First-principles data

Task: estimate the DFT-PBEsol result for Li3AgBr4 in Pm-3m.
Answer: average high-frequency dielectric constant 4.298, orientation-averaged linear thermal expansion coefficient α_L(300 K) 37.46 10⁻⁶/K, S(298.15 K) 335.04 J/(mol K), static refractive index n(0) averaged over directions 2.073 and birefringence (n_e − n_o) 0.000

Q: What does PBEsol, quasi-harmonic to first order, at constant pressure, with the electrons' part, if any give for Zr6N in R-3?
A: The heat capacity at constant pressure at 300 K by PBEsol is 163.1 J/(mol K).

Q: What does PET-OMAD, quasi-harmonic to first order, at constant pressure (on a structure that the potential relaxed and DFT didn't) give for YNiGe2 in Cmcm?
A: The heat capacity at constant pressure at 300 K by a learned potential is 96.0 J/(mol K).

As measured, Na5LuW4O16 (I41/a) has a volume of 14.07 Å³/atom (diffraction).
Task: estimate the PET-MAD, anharmonic (SCPH), at 300 K, on a structure that the potential relaxed and DFT didn't result for Na5LuW4O16 in C2/m (temperature: 300).
Answer: MLIP-based SCPH volume V at T = 300 K 14.76 Å³ per atom and S_vib (300 K, SCPH, MLIP) 614 J/(mol K)

Q: What does a learned potential, harmonic, on a structure that the potential relaxed and DFT didn't give for Ti3RhH4 in P4/mmm?
A: The upper edge divided by lower edge of the lowest-frequency gap in the phonon spectrum computed with a machine-learning force field (1 without a gap) is 3.38, the zero-point vibrational energy (ZPVE) from a machine-learning interatomic potential is 139.0 meV per atom and the S_vib (298 K, MLIP) is 112.0 J/(mol K).

Q: What does PBEsol, harmonic give for LiUO2(BO3) in P1?
A: The ω_upper/ω_lower for the first phonon band gap (PBEsol, 1 if none) is 1.17, the ZPE (PBEsol) is 82.5 meV per atom and the vibrational contribution to the entropy at T = 298 K from DFT-PBEsol is 154.4 J/(mol K).

Task: estimate the self-consistent phonons (a learned potential corrected by r²SCAN+rVV10, on DFT's structure as the potential relaxed it when warm) result for KYTe2 in R-3m (temperature: 300).
Answer: vibrational entropy at 300 K by SCPH in a potential corrected to r2SCAN 172.0 J/(mol K) and dynamical stabilization temperature (SCPH, r2SCAN-corrected potential) 0.0 K

Q: What does PET-OMAD-S (machine-learned potential) give for ZnGeN2 in R-3m?
A: The S(298.15 K) is 78.60 J/(mol K).

Q: What does PET-OMat, quasi-harmonic to first order, at constant pressure, on a structure that the potential relaxed and DFT didn't give for LuNiB4 in Cmmm?
A: The heat capacity at constant pressure at 300 K by a learned potential is 103.2 J/(mol K).

Q: What does DFT-PBEsol give for YScSb2 in P4/mmm?
A: The orientation-averaged linear thermal expansion coefficient α_L(300 K) is 11.06 10⁻⁶/K, the Grüneisen γ(300 K) is 1.495, the heat capacity at 300 K under constant pressure is 97.24 J/(mol K) and the S(298.15 K) is 150.04 J/(mol K).

Q: What does DFT-PBEsol give for Cd4TeS3 in Cm?
A: The orientation-averaged linear thermal expansion coefficient α_L(300 K) is 3.245 10⁻⁶/K, the Grüneisen γ(300 K) is 0.361, the heat capacity at 300 K under constant pressure is 188.48 J/(mol K) and the S(298.15 K) is 317.84 J/(mol K).

Task: estimate the PET-OMAD-S (machine-learned potential) result for C15 ScAl2 in Fd-3m.
Answer: softest optical mode frequency at q = 0 (negative if unstable) 123.4 cm-1, orientation-averaged linear thermal expansion coefficient α_L(300 K) 10.01 10⁻⁶/K, Grüneisen γ(300 K) 1.144, heat capacity at 300 K under constant pressure 68.25 J/(mol K) and S(298.15 K) 78.57 J/(mol K)

Task: estimate the DFT-PBEsol result for Hf3TaC4 in Pm-3m.
Answer: orientation-averaged linear thermal expansion coefficient α_L(300 K) 5.513 10⁻⁶/K, Grüneisen γ(300 K) 1.756, heat capacity at 300 K under constant pressure 151.44 J/(mol K) and S(298.15 K) 158.24 J/(mol K)

Q: What does DFT-PBEsol give for ordered Sc0.5In0.5N in R3m?
A: The softest optical mode frequency at q = 0 (negative if unstable) is 106.3 cm-1, the average high-frequency dielectric constant is 7.121, the orientation-averaged linear thermal expansion coefficient α_L(300 K) is 3.571 10⁻⁶/K, the Grüneisen γ(300 K) is 0.707, the heat capacity at 300 K under constant pressure is 38.36 J/(mol K) and the S(298.15 K) is 39.28 J/(mol K).

When NbF5 (C2/m) is measured, the heat capacity is 134.7 J/(mol K) (298 K). When NbF5 (monoclinic, C2/m) is measured, the standard entropy is 160 J/(mol K) (298 K).
Q: What does r²SCAN+rVV10, harmonic give for NbF5 in C2/c?
A: The upper-to-lower edge frequency ratio of the lowest phonon band gap (r2SCAN, 1 if no gap) is 1.37, the vibrational zero-point energy at the r²SCAN level is 56.9 meV per atom, the vibrational entropy S_vib at 298 K (r2SCAN) is 154.8 J/(mol K) and the constant-volume heat capacity at 298 K (r2SCAN, harmonic approximation) is 120.6 J/(mol K).

Task: estimate the PBEsol, harmonic result for Zr2CN in R-3m.
Answer: ω_upper/ω_lower for the first phonon band gap (PBEsol, 1 if none) 1.43, ZPE (PBEsol) 67.6 meV per atom, vibrational contribution to the entropy at T = 298 K from DFT-PBEsol 69.2 J/(mol K) and PBEsol harmonic phonon heat capacity C_V at 298 K 76.0 J/(mol K)

Task: estimate the DFT-PBEsol result for NaTiS2 in R-3m.
Answer: softest optical mode frequency at q = 0 (negative if unstable) 151.5 cm-1, orientation-averaged linear thermal expansion coefficient α_L(300 K) 16.59 10⁻⁶/K, basal-plane linear expansion coefficient α_⊥ at 300 K 17.48 10⁻⁶/K, linear expansion coefficient α_∥c at 300 K 14.82 10⁻⁶/K, Grüneisen γ(300 K) 1.539 and heat capacity at 300 K under constant pressure 94.20 J/(mol K)

Task: estimate the PET-OMAD-S (machine-learned potential) result for rock-salt ScSe in Fm-3m.
Answer: orientation-averaged linear thermal expansion coefficient α_L(300 K) 9.771 10⁻⁶/K, Grüneisen γ(300 K) 1.412, heat capacity at 300 K under constant pressure 47.54 J/(mol K) and S(298.15 K) 65.24 J/(mol K)

Q: What does PET-OMAD-S (machine-learned potential) give for GaBP2 in P3m1?
A: The softest optical mode frequency at q = 0 (negative if unstable) is 110.0 cm-1, the orientation-averaged linear thermal expansion coefficient α_L(300 K) is 2.229 10⁻⁶/K, the basal-plane linear expansion coefficient α_⊥ at 300 K is -1.166 10⁻⁶/K, the linear expansion coefficient α_∥c at 300 K is 9.021 10⁻⁶/K, the Grüneisen γ(300 K) is 0.342 and the heat capacity at 300 K under constant pressure is 77.40 J/(mol K).

Q: What does PBEsol, quasi-harmonic to first order, at constant pressure give for CaCeHg2 in Fm-3m?
A: The heat capacity at constant pressure at 300 K by PBEsol is 106.0 J/(mol K).

When CrAsO4 (phase not stated) is measured, the heat capacity is 119.1 J/(mol K) (298.15 K).
Task: estimate the PBEsol, harmonic result for CrAsO4 in P-421m.
Answer: ω_upper/ω_lower for the first phonon band gap (PBEsol, 1 if none) 1.11, ZPE (PBEsol) 78.1 meV per atom, vibrational contribution to the entropy at T = 298 K from DFT-PBEsol 87.0 J/(mol K) and PBEsol harmonic phonon heat capacity C_V at 298 K 106.2 J/(mol K)

Q: What does PBEsol, harmonic give for TiIn in P4/mmm?
A: The ω_upper/ω_lower for the first phonon band gap (PBEsol, 1 if none) is 1, the ZPE (PBEsol) is 30.4 meV per atom, the vibrational contribution to the entropy at T = 298 K from DFT-PBEsol is 66.4 J/(mol K) and the PBEsol harmonic phonon heat capacity C_V at 298 K is 47.2 J/(mol K).

Q: What does r²SCAN, quasi-harmonic to first order, at constant pressure give for VRuRhZn in P4/nmm?
A: The C_p(300 K) from r2SCAN is 94.4 J/(mol K).

Q: What does PBEsol, harmonic give for LiTiIr2 in Fm-3m?
A: The ω_upper/ω_lower for the first phonon band gap (PBEsol, 1 if none) is 1.58, the ZPE (PBEsol) is 44.7 meV per atom, the vibrational contribution to the entropy at T = 298 K from DFT-PBEsol is 111.6 J/(mol K) and the PBEsol harmonic phonon heat capacity C_V at 298 K is 86.8 J/(mol K).

In the lab, CaO (Fm-3m) shows a linear thermal expansion coefficient of 13.8 10⁻⁶/K (273 to 1973 K), a Grüneisen parameter of 1.19, a heat capacity of 42.1 J/(mol K) (B1, 298.15 K) and a standard entropy of 9.5 cal/(mol K) (298 K, heat capacity measurements).
Q: What does DFT-PBE give for rock-salt CaO in Fm-3m?
A: The orientation-averaged linear thermal expansion coefficient α_L(300 K) is 13.05 10⁻⁶/K, the Grüneisen γ(300 K) is 1.654, the heat capacity at 300 K under constant pressure is 43.46 J/(mol K) and the S(298.15 K) is 41.94 J/(mol K).

Q: What does a learned potential, harmonic, at constant volume, on a structure that the potential relaxed and DFT didn't give for RbAuF4 in C2/m?
A: The MLIP harmonic C_V(298 K) is 127.8 J/(mol K).

Q: What does PET-MAD, harmonic, on a structure that the potential relaxed and DFT didn't give for ThTi2N4 in R-3m?
A: The upper edge divided by lower edge of the lowest-frequency gap in the phonon spectrum computed with a machine-learning force field (1 without a gap) is 1.09, the zero-point vibrational energy (ZPVE) from a machine-learning interatomic potential is 68.7 meV per atom and the S_vib (298 K, MLIP) is 129.5 J/(mol K).

Q: What does PBEsol, quasi-harmonic to first order, at constant pressure, with the electrons' part, if any give for PbLu2Se4 in P2/m?
A: The heat capacity at constant pressure at 300 K by PBEsol is 172.2 J/(mol K).

Task: estimate the PET-MAD, harmonic (on a structure that the potential relaxed and DFT didn't) result for PbMgSe2 in Pmn21.
Answer: upper edge divided by lower edge of the lowest-frequency gap in the phonon spectrum computed with a machine-learning force field (1 without a gap) 1, zero-point vibrational energy (ZPVE) from a machine-learning interatomic potential 22.5 meV per atom, S_vib (298 K, MLIP) 170.8 J/(mol K) and MLIP harmonic C_V(298 K) 96.4 J/(mol K)

Q: What does DFT-PBEsol give for cubic perovskite RbZnF3 in Pm-3m?
A: The softest optical mode frequency at q = 0 (negative if unstable) is 116.7 cm-1, the orientation-averaged linear thermal expansion coefficient α_L(300 K) is 18.09 10⁻⁶/K, the Grüneisen γ(300 K) is 1.581, the heat capacity at 300 K under constant pressure is 116.75 J/(mol K) and the S(298.15 K) is 149.95 J/(mol K).

Q: What does PBEsol, harmonic give for LaNi2Al5 in Immm?
A: The ω_upper/ω_lower for the first phonon band gap (PBEsol, 1 if none) is 1.13, the ZPE (PBEsol) is 41.9 meV per atom, the vibrational contribution to the entropy at T = 298 K from DFT-PBEsol is 214.4 J/(mol K) and the PBEsol harmonic phonon heat capacity C_V at 298 K is 178.4 J/(mol K).

Experimentally, CoSi2 (Fm-3m) has a linear thermal expansion coefficient of 10.14 10⁻⁶/K, a heat capacity of 15.62 cal/(mol K) (293 K) and a standard entropy of 15.3 cal/(mol K) (CaF2 type, 298 K).
Task: estimate the PET-OMAD-S (machine-learned potential) result for fluorite-type CoSi2 in Fm-3m.
Answer: orientation-averaged linear thermal expansion coefficient α_L(300 K) 6.446 10⁻⁶/K, Grüneisen γ(300 K) 1.345, heat capacity at 300 K under constant pressure 63.69 J/(mol K) and S(298.15 K) 59.37 J/(mol K)